DFT results

monoclinic ordered Mg₀.₂₅Zn₀.₇₅Se (Pm); PET-OMAD-S (machine-learned potential); volume per atom 23.3 Å³/atom
Zr3MoRu2Si3 (Amm2); optPBE-vdW; formation energy -0.82 eV atom⁻¹
orthorhombic indium selenide In₄Se₃ (Pnnm), temperature: 600, bands: hse06, carriers: electrons, doping: 19; perturbation theory (r2SCAN); electronic relative permittivity εel provided to AMSET 12.0
ZnGa₂O₄ spinel; PBEsol+D3(BJ) (remark: doubtful: it includes the strain energy of another functional's geometry); formation energy -1.90 eV atom⁻¹
tetragonal Ni₁₅CuZn₄ intermetallic (P4/mmm); DFT-r2SCAN; EFG Vzz (Cu) -0.11 ×10²¹ V/m²; ηQ(Cu) 0.00; magnitude of the Cu quadrupole coupling constant 0.574 MHz; highest Cu NQR frequency 0.287 MHz
cubic barium strontium silver germanide BaSrAgGe (F4̄3m); DFT-r2SCAN; Ge 4p orbital occupancy per atom 4.0; mean energy of the filled germanium 4p states measured from the Fermi level -0.79 eV
C2H2BClF3N (P-1), at 1 GPa; r2SCAN+D3(BJ) (remark: without LO-TO splitting); top zone-centre optical mode 3162 1/cm
ZrAl2Si (Cmcm); DFT-r2SCAN; electron-phonon coupling strength λ 0.331; average distance an electron travels between collisions at room temperature 8.593 nm
monoclinic LiCaCuSiS₄ (Pc); r2SCAN, of the electrons alone, at long wavelengths; optical birefringence 0.014; RI 2.237
MoP2 (Cmc21), (010) surface, ending in P over Mo; DFT-r2SCAN; change in distance of the outermost P atoms from the slab midplane on relaxation -0.01 angstrom
TaB2 (I41/amd); DFT-r2SCAN; compression modulus 321 GPa [measured: TaB2 (AlB2-type hexagonal, P6/mmm): bulk modulus = 336.3 GPa (powder, equation of state from high-pressure X-ray diffraction)]
rhombohedral bismuth antimonide BiSb (R3m); HISS (remark: without LO-TO splitting); top zone-centre optical mode 148 1/cm
tetragonal AgZnAsO₄ (I4̄), molybdenum-on-arsenic substitution, in equilibrium with the competing phases the host would decompose into; r2SCAN with HSE06 band edges (remark: further charges may be stable); energy of formation for net charge +1 with the electron chemical potential at the VBM -0.99 eV; energy of formation for net charge 0 with the electron chemical potential at the VBM 1.73 eV
triclinic lithium technetium hydride Li₃TcH₇ (P1); DFT-r2SCAN; formation energy -0.26 eV atom⁻¹
trigonal tantalum molybdenum indium carbide TaMoInC (P3̄m1); DFT-PBEsol; resistivity ρ at 300 K 36.4 micro-ohm cm
cubic Ba₂RuBO₆ (Fm3̄m); MACE-MPA-0 (machine-learned potential) (remark: not the ground state); volume per atom 11.9 Å³/atom
P63mc ZnO(10-10) on Pca21 HfO2(100), fit 2; r2SCAN+rVV10 with HSE06 band edges; band offset VBM(ZnO) − VBM(HfO₂) 1.05 eV; band offset CBM(ZnO) − CBM(HfO₂) -2.47 eV [measured: the interface of ZnO with HfO2: conduction band offset = 2.29 eV (HfO2's edge is the higher)]
HfSiO4 (I41/amd), La on Hf's site next to Si on Hf's site; DFT-HSE06; trap level Et − Ev (0/-1) 1.07 eV; trap depth Ec − Et (0/-1) 6.17 eV; trap level Et − Ev (-1/-2) 5.43 eV; trap depth Ec − Et (-1/-2) 1.81 eV; trap level Et − Ev (-2/-3) 5.83 eV; trap depth Ec − Et (-2/-3) 1.41 eV
CaTeO3 (P21), at 300 K; DFT-r2SCAN; third-order anharmonic force in classically sampled thermal configurations as a percent of the harmonic force 17; Γ_4ph as a percentage of Γ_total for heat-carrying phonons 15; wave-like tunneling share of κL in percent 39
BaSi6N8 (Imm2); DFT-r2SCAN; NLO coefficient d_powder 2.08 pm/V; maximum SHG coefficient d for parallel pump and harmonic polarizations 5.11 pm/V; Miller's delta 0.052 pm/V
MnCrF5 (C2/c); Boltzmann equation in r2SCAN+U (remark: without scattering by spins); κ_lat anisotropy ratio (max/min) at room temperature from BTE calculations using r2SCAN with a Hubbard U correction 2.05; κ_lat along the lowest-conductivity axis (T = 300 K, BTE, r²SCAN+U) 1.30 W/m-K; isotropically averaged lattice contribution to the thermal conductivity at room temperature (DFT+U, r2SCAN functional) 2.04 W/m-K
rhombohedral ordered MgSn₀.₅Ge₀.₅O₃ (R3); DFT-HSE06; computed electronic band gap 5.12 eV
tetragonal ScCu₅Al₂ intermetallic (P4/mmm); DFT-r2SCAN; interband contribution to ε2 at 3 eV 14; interband contribution to ε2 at 5 eV 6.4
orthorhombic HfMoAl intermetallic (Imma); DFT-r2SCAN; N(EF) with SOC 0.70 per eV per atom
tetragonal palladium gallium selenide Pd₆GaSe₂ (I4mm); DFT-r2SCAN; NN Pd–Se separation 2.42 angstrom; NN Pd–Ga separation 2.71 angstrom; nearest-neighbour Pd–Pd distance 2.74 angstrom
monoclinic lead uranium oxide PbU₄O₁₂ (C2/m); r2SCAN+U; formation energy -3.07 eV atom⁻¹
cubic lead oxide PbO₂ (Fm3̄m); HSE06 with spin-orbit coupling; HSE06+SOC band gap 0.00 eV; signed inversion gap at the HSE06 level (positive if normal, negative if inverted) -0.15 eV
NaCl-type UN; AM05; magnetic moment 0.47 Bohr magnetons per atom
orthorhombic Ti₂GeO₆ (Ibam), conduction electrons; r2SCAN + spin-orbit coupling; maximum PF/τ at room temperature 12 ×10¹⁰ W/(m K² s); maximum PF/τ at 600 K 25 ×10¹⁰ W/(m K² s); maximum PF/τ at 900 K 29 ×10¹⁰ W/(m K² s)
tetragonal gold tin bismuth antimonide Au₄Sn₂BiSb (I4/mmm); DFT-r2SCAN; N(EF) with SOC 0.46 per eV per atom
tetragonal lanthanum iridium boride LaIr₄B₄ (P4₂/n); DFT-r2SCAN; La 5d orbital occupancy per atom 2.0; mean energy of the filled lanthanum 5d states measured from the Fermi level -3.57 eV; La 4f orbital occupancy per atom 0.2; mean energy of the filled lanthanum 4f states measured from the Fermi level -2.38 eV; Ir 5d orbital occupancy per atom 7.8; mean energy of the filled iridium 5d states measured from the Fermi level -4.00 eV
AuSiP (R3m), at 300 K; DFT-r2SCAN; lattice thermal conductivity along the a axis 22 W/m-K; LTC along the b-axis 22 W/m-K; lattice thermal conductivity along [001] 29 W/m-K